Computed values

At the DFT-r2SCAN level, the (100) surface of CeAs (Fm-3m) shows a work function of 3.3 eV.
At the DFT-r2SCAN level, monoclinic Ba3Sr2Au3 (Cm, no. 8) shows an average volume of barium atoms by Bader partitioning of 41.9 Å3, an average volume of strontium atoms by Bader partitioning of 36.3 Å3 and an average volume of gold atoms by Bader partitioning of 54.7 Å3.
According to r2SCAN0, monoclinic Ag2GeS3 (Cc, no. 9) has an average volume per atom of 22 Å³/atom. Experiment gives Ag2GeS3 (Cmc21) a volume of 22.06 Å³/atom (diffraction).
According to DFT-r2SCAN, orthorhombic Mg3Zr5 (Pmm2, no. 25) has a number of electrons outside the atoms per formula unit of 0.10.
At the DFT-r2SCAN level, the (011) surface of Y6Ir5 (Immm) shows a surface energy σ of 1.5 J/m^2.
According to r2SCAN shifted to the HSE06 gap + SOC, LiAt·H2O (Pmma) has a lowest photon energy with direct absorption coefficient α_dir ≥ 1 μm⁻¹ of 3.08 eV, a calculated onset–gap separation (E_onset − E_gap) of 0.17 eV, a lowest photon energy with direct absorption coefficient α_dir ≥ 10 μm⁻¹ of 4.18 eV, a direct-transition absorption coefficient α(589 nm) of 0.00 per μm and an ideal PCE at 0.5 μm absorber thickness (direct transitions only) of 3.5 %.
According to DFT-r2SCAN, tetragonal BaY2PdO5 (P4/mbm, no. 127) (at 600 K) has a frequency at which the normalised accumulated lattice thermal conductivity reaches 50% of 74 cm⁻¹ and a frequency at which the normalised accumulated lattice thermal conductivity reaches 90% of 404 cm⁻¹.
At the DFT-r2SCAN level, rhombohedral Mg3TeO6 (R3, no. 146) shows an electron Fröhlich coupling constant of 1.79, an electron polaron stabilization energy of 148 meV, an electron effective mass including polaronic renormalisation of 0.66 m0 and a mean polar LO phonon energy of 80 meV.
According to DFT-r2SCAN, monoclinic GaSn2 (C2/m, no. 12) has a ΔE_f of 0.2 eV/atom.
At the r2SCAN and r2SCAN+rVV10 level, NdSe2 (P21/c) shows a high-frequency relative permittivity of 12.7, a lattice contribution to the permittivity ε_latt of 19.3, a refr. index of 3.57, a birefringence of 1.167, a normal-incidence reflectivity from ε_∞ of 0.316 and an electronic polarizability volume of 14.1 Å³ per formula unit.
At the DFT-r2SCAN level, monoclinic AcH(CN2) (P21/m, no. 11) shows an actinium electric field gradient (V_zz) of 19.4 ×10²¹ V/m², an Ac quadrupolar asymmetry parameter η_Q of 0.03, a carbon electric field gradient (V_zz) of -4.14 ×10²¹ V/m², a C quadrupolar asymmetry parameter η_Q of 0.01, a hydrogen electric field gradient (V_zz) of -0.25 ×10²¹ V/m² and a H quadrupolar asymmetry parameter η_Q of 0.60.
At the PET-MAD-S 1.6 (machine-learned potential) level, tetragonal CuAuIn4 (I422, no. 97) shows an average volume per atom of 21 Å³/atom.